First-principles data

According to HSE06, rhombohedral NaSr3FeO6 (No. 167) has a maximum absolute site-projected moment within Fe spheres of 2.82 μ_B. According to r2SCAN+rVV10, melt-quenched amorphous Ge15As29Te10S46 (remark: a learned potential made the glass) has a harmonic phonon specific heat at 500 K of 0.400 kJ/(kg K) and a harmonic phonon specific heat at 600 K of 0.404 kJ/(kg K). At the r²SCAN level, Hg2Zn3Se4Te (Imm2) (remark: doubtful: the gap is so narrow that the bands may be inverted) shows an electron effective mass of 0.04 m_e. At the r²SCAN level, tetragonal BaSrCa2Rh (No. 123) shows an absorptive part of the interband relative permittivity at 0.5 eV of 51, an absorptive part of the interband relative permittivity at 0.75 eV of 31, an absorptive part of the interband relative permittivity at 1 eV of 21, an absorptive part of the interband relative permittivity at 1.25 eV of 17, an absorptive part of the interband relative permittivity at 1.5 eV of 15 and an absorptive part of the interband relative permittivity at 2 eV of 11. At the r²SCAN level, hexagonal Th7Fe3 (No. 186) shows a formation energy per atom of 0.07 eV/atom. According to r²SCAN, hexagonal ErAuGe (No. 186) has a rigidity modulus of 51 GPa and an elastic modulus of 132 GPa. At the r²SCAN level, monoclinic YZrNi2 (No. 11) shows a bare Drude plasma energy of 3.18 eV, a smallest eigenvalue of the unscreened plasma frequency tensor of 2.63 eV, a lowest bulk plasmon energy of 13.80 eV, a solar absorptance at zero transmittance of 41 %, a light transmittance τv of a 10 nm layer of 22 % and a hyperbolic bandwidth of 0.00 eV. According to PBEsol+D3, orthorhombic Cu2SnS3 (No. 36) has a formation energy per atom of -0.43 eV/atom. As measured, Cu2SnS3 (Cc) has a formation enthalpy of -0.456 eV per atom (from its formation enthalpy from sulphides). At the r2SCAN+rVV10 with HSE06 band edges level, Fm-3m Mg2Si(111) on R-3m Sb2Te3(0001) shows a band offset VBM(Mg2Si) − VBM(Sb2Te3) of 0.556 eV and a band offset CBM(Mg2Si) − CBM(Sb2Te3) of 0.882 eV. According to r2SCAN+U, a random alloy of Ni0.75Cu0.25Nb2O6 (Pbcn) has a formation energy per atom of -2.61 eV/atom. According to r²SCAN, tetragonal SrRu2As2 (No. 139) has a mean atoms-in-molecules (AIM) charge on Sr of 1.45 e, a mean atoms-in-molecules (AIM) charge on Ru of -0.25 e and a mean atoms-in-molecules (AIM) charge on As of -0.47 e. According to r²SCAN, monoclinic K2TlAgF6 (No. 14) has an electric field gradient Vzz at K of -1.17 ×10²¹ V/m², an electric field gradient asymmetry η at the potassium nucleus of 0.53, an absolute value of eQV_zz/h at the potassium nucleus of 1.70 MHz, a highest ν_NQR(K) of 0.888 MHz, an electric field gradient Vzz at Tl of 2.22 ×10²¹ V/m² and an electric field gradient asymmetry η at the thallium nucleus of 0.53. According to r2SCAN+U, monoclinic Ca3CoIrO6 (No. 15) has an electric field gradient Vzz at Co of -4.00 ×10²¹ V/m², an electric field gradient asymmetry η at the cobalt nucleus of 0.13, an absolute value of eQV_zz/h at the cobalt nucleus of 40.7 MHz and a highest ν_NQR(Co) of 8.70 MHz. At the r²SCAN level, monoclinic CrCoRu (No. 11) shows an average volume per atom of 12.4 Å³ per atom. At the r2SCAN+rVV10 level, monoclinic C5H13NO (No. 14) shows an electric field gradient Vzz at O of -11.1 ×10²¹ V/m², an electric field gradient asymmetry η at the oxygen nucleus of 0.93, an absolute value of eQV_zz/h at the oxygen nucleus of 6.88 MHz, a highest ν_NQR(O) of 1.84 MHz, an electric field gradient Vzz at N of -8.28 ×10²¹ V/m² and an electric field gradient asymmetry η at the nitrogen nucleus of 0.28. At the r²SCAN level, the (010) surface of FeSeS (Pmn21) (ending in Se over Fe) shows a lowest empty surface level below the bottom of the conduction band of 0.83 eV and a directionally averaged tensile surface stress of 1.6 N/m.